{"formula": "TaTe2 (tantalum ditelluride)", "sg": "P-6m2, No. 187", "case": "two-dimensional crystal, 1L", "experiment": "bulk TaTe2 (C2/m): band gap 0 eV (metallic, no gap)", "xc": "HSE06+D3(BJ)", "theoretical E_gap [eV]": 0.00}
{"formula": "NiO2", "sg": "P42/mnm", "xc": "DFT (LDA)", "theoretical E_gap [eV]": 0.00}
{"formula": "cubic perovskite lead zirconate", "xc": "DFT-HSE06", "theoretical E_gap [eV]": 3.48}
{"formula": "ZrV2O6", "sg": "Cm, No. 8", "xc": "DFT-HSE06", "theoretical E_gap [eV]": 2.74}
{"formula": "AuCu", "sg": "Pmmn, No. 59", "xc": "HSE12s", "remark": "doubtful: it relaxed to a cell whose proportions differ from the given one's by over 8%", "theoretical E_gap [eV]": 0.00}
{"formula": "Ba2GeO4 (barium orthogermanate)", "sg": "I4/mmm, No. 139", "xc": "HISS", "theoretical E_gap [eV]": 5.31}
{"formula": "Ge2Ta2O7", "sg": "Cmc21, No. 36", "xc": "DFT-HSE06", "theoretical E_gap [eV]": 2.97}
{"formula": "Rb2Sc2PaS6", "sg": "C2/m, No. 12", "xc": "DFT-HSE06", "theoretical E_gap [eV]": 1.65}
{"formula": "Mg6GaSn", "sg": "P4/mmm, No. 123", "xc": "DFT-PBEsol", "theoretical E_gap [eV]": 0.00}
{"formula": "Cu2GeS2Te", "sg": "Imm2", "case": "-2% uniaxial strain along [010]", "xc": "DFT-r2SCAN", "theoretical E_gap [eV]": 0.33}
{"formula": "ZrTiPd", "sg": "P4/nmm, No. 129", "case": "under biaxial strain of -1.6% in the (001) plane", "xc": "optPBE-vdW", "theoretical E_gap [eV]": 0.00}
{"formula": "InSnSb", "sg": "P3m1, No. 156", "xc": "HSEsol", "theoretical E_gap [eV]": 0.00}
{"formula": "NiSn", "sg": "P63/mmc, No. 194", "case": "[0001] axis strained uniaxially by +1.5%", "xc": "HSEsol", "theoretical E_gap [eV]": 0.00}
{"formula": "K4Cu3PdF12", "sg": "Im-3m", "xc": "DFT-HSE06", "theoretical E_gap [eV]": 2.29}
{"formula": "WAl2", "sg": "Cmcm", "case": "at 3 GPa", "xc": "DFT-HSE06", "theoretical E_gap [eV]": 0.00}
{"formula": "PbO2 (lead dioxide)", "sg": "I41/amd, No. 141", "case": "(100) in-plane biaxial strain of +3%, no out-of-plane cell relaxation", "experiment": "unstrained PbO2 (β, P42/mnm): optical gap 1.7 eV", "xc": "DFT-r2SCAN", "theoretical E_gap [eV]": 0.00}
{"formula": "GdYAs2", "sg": "R-3m, No. 166", "xc": "DFT-HSE06", "theoretical E_gap [eV]": 0.00}
{"formula": "AgTaO3 (silver tantalate)", "sg": "R3c, No. 161", "case": "structure relaxed at the r²SCAN level", "xc": "G₀W₀@r2SCAN", "theoretical E_gap [eV]": 3.69}
{"formula": "HfZrV2Ge2", "sg": "P4mm, No. 99", "xc": "DFT-HSE06", "theoretical E_gap [eV]": 0.00}
{"formula": "L12 CrPt3(311)", "sg": "Pm-3m, No. 221", "case": "4.7 Å thick layer", "xc": "DFT-HSE06", "theoretical E_gap [eV]": 0.00}
{"formula": "Eu2MgH6", "sg": "P-3m1", "xc": "HSEsol", "theoretical E_gap [eV]": 1.31}
{"formula": "PtNi3(100)", "sg": "I4/mmm, No. 139", "case": "7.2 Å thick layer", "xc": "DFT-r2SCAN", "theoretical E_gap [eV]": 0.00}
{"formula": "CaAg3Ga", "sg": "I4mm, No. 107", "xc": "DFT-PBEsol", "theoretical E_gap [eV]": 0.00}
{"formula": "Ni(NH3)2C2O4", "sg": "C2/c", "xc": "DFT-HSE06", "theoretical E_gap [eV]": 4.31}